First-principles data

monoclinic Rb₃BAs₂ (C2/c, No. 15); r2SCAN+rVV10; largest phonon frequency in the Brillouin zone 1025 1/cm; highest zone-center longitudinal optical phonon frequency 1025 1/cm; phonon band center 164 1/cm; Debye temperature θD from the average phonon frequency 315 K; largest frequency gap in the phonon band structure 634 1/cm; ZPE 30.6 meV atom⁻¹
orthorhombic NaLi₃ZrSe₂S₂ (Cmm2, No. 35); DFT (r2SCAN); density 2.537 g/cm³; average nearest-neighbour interatomic distance 2.513 Å; cell parameter a 8.698 Å; unit-cell parameter b 8.721 Å; lattice constant c 6.162 Å; mean distance d_avg of the 4 nearest atoms from the Li site 2.604 Å
orthorhombic Al₄NP₂Bi (Pmm2, No. 25), keeping the Ga₄NP₂Bi lattice; hybrid DFT (HSE06); lowest Γ-point phonon frequency excluding acoustic modes (imaginary reported as negative) 50.31 1/cm
S (P3121); r2SCAN+rVV10; mean atomic volume 24.8 Å3/atom [experiment: S (Fddd): volume 25.76 Å³/atom (298 K, diffraction)]
monoclinic K₃NpV₂S₆ (C2/m, No. 12); DFT (r2SCAN); Vzz(V) 2.45 ×10²¹ V/m²; V quadrupolar asymmetry parameter ηQ 0.08; size of the V NMR quadrupolar coupling CQ 3.08 MHz; highest pure quadrupole resonance frequency of vanadium 0.661 MHz
MgNa2SnTe4 (I-4); DSH; calculated energy band gap 2.51 eV
inverse trirutile Cr₂WO₆ (P4₂/mnm, No. 136); hybrid DFT (HSE06); calculated energy band gap 2.83 eV
monoclinic V₂MoO₆ (P2₁/c, No. 14); r2SCAN+U; B0 241 GPa
Zr5Si4 (Pnma), (101) surface; DFT (r2SCAN); work function 3.85 eV
SrLaAu2P2 (P-3m1), -1.2% uniaxial strain along [11-20]; DFT (r2SCAN); mean atomic volume 22.7 Å3/atom
triclinic CuV₂Te₂O₁₀ (P1̄, No. 2); DFT (r2SCAN); Cu-projected spin moment magnitude from a calculation with spin-orbit coupling 0.67 Bohr magnetons
tetragonal FePd₅Au₂ (I4/mmm, No. 139); DFT (r2SCAN); bare intraband plasma frequency ħω_p 5.17 eV; smallest principal Drude plasma energy ħω_p 4.93 eV; −ε1/ε2 at 633 nm 0.52; solar absorptance of an opaque sample 31 %; T_lum (film thickness 10 nm) 24 %; hyperbolic window width 0.00 eV
cubic BaZrO₃(100)/cubic Ge(110), coincidence cell 4; r2SCAN+rVV10 with HSE06 band edges; VBO (BaZrO₃ − Ge) -2.72 eV; CBO (BaZrO₃ − Ge) 1.29 eV
tetragonal Mn₂Au₆Ga (P4₂/mnm, No. 136); r2SCAN + SOC; spin magnetization μ₀M 0.68 T
monoclinic SrYF₅ (C2/c, No. 15); DFT (r2SCAN); electron effective mass m* 1.30 m0
tetragonal potassium tetrafluoroargentate(III) (I4/mcm, No. 140); DFT (r2SCAN); G-modulus 9.9 GPa; tensile modulus 26.6 GPa; Poisson coefficient 0.34; density 3.75 g/cm³; inverse volume compressibility 27.3 GPa; universal elastic anisotropy index 0.54 [experiment: density 3.81 g/cm³ (KBrF4 type, powder, X-ray density)]
hexagonal Sc₃CoSn (P6₃/mmc, No. 194); DFT (r2SCAN); Co-projected spin moment magnitude from a calculation with spin-orbit coupling 0.23 Bohr magnetons
monoclinic Ca₂Bi₂O₅ (P2₁/c, No. 14), oxygen vacancy (VO), 4e (0.31, 0.68, 0.94), under optimal growth conditions for forming this defect; r2SCAN with HSE06 band edges (remark: further charges may be stable; By its imaginary polar vibration the perfect crystal would distort at 0 K, and these numbers are for the undistorted form); formation energy (charge +2, Fermi level at VBM) -2.49 eV; formation energy (charge 0, Fermi level at VBM) 1.28 eV
tetragonal HgGe₂S₄ (I4/m, No. 87); r2SCAN+rVV10; average Bader volume of Hg 40.4 Å³; average Bader volume of Ge 13.0 Å³; average Bader volume of S 30.3 Å³
NaLi2LaAs2 (P-3m1); r2SCAN shifted to the HSE06 gap; calculated excess of the optical onset over the energy gap 0.61 eV; direct absorption onset at α = 10 μm⁻¹ 1.93 eV; α_direct at λ = 589 nm 17 per μm; theoretical maximum power conversion efficiency of a 0.5 μm thick solar cell from direct absorption 16.1 %
cubic magnesium peroxide; DFT (r2SCAN) (remark: The zero-point shift is larger than 1.5 eV, far beyond any that we have tested, so it's doubtful); hole Fröhlich polaron binding energy 402 meV; electron Fröhlich polaron binding energy 342 meV
tetragonal V₄FePt₅ (P4/mmm, No. 123); DFT (r2SCAN); Vzz(Fe) 4.97 ×10²¹ V/m²; Fe quadrupolar asymmetry parameter ηQ 0.00
hexagonal Mg₂Au (P6₂22, No. 180), (0001) face; DFT (r2SCAN); γ_surf 0.66 J m⁻²
monoclinic CaLaPdSi₂ (C2/m, No. 12); DFT (r2SCAN); La 5d orbital occupancy per atom 2.1; occupied La 5d band center relative to the Fermi level -2.27 eV; La 4f orbital occupancy per atom 0.2; occupied La 4f band center relative to the Fermi level -1.63 eV; Pd 4d orbital occupancy per atom 9.3; occupied Pd 4d band center relative to the Fermi level -3.38 eV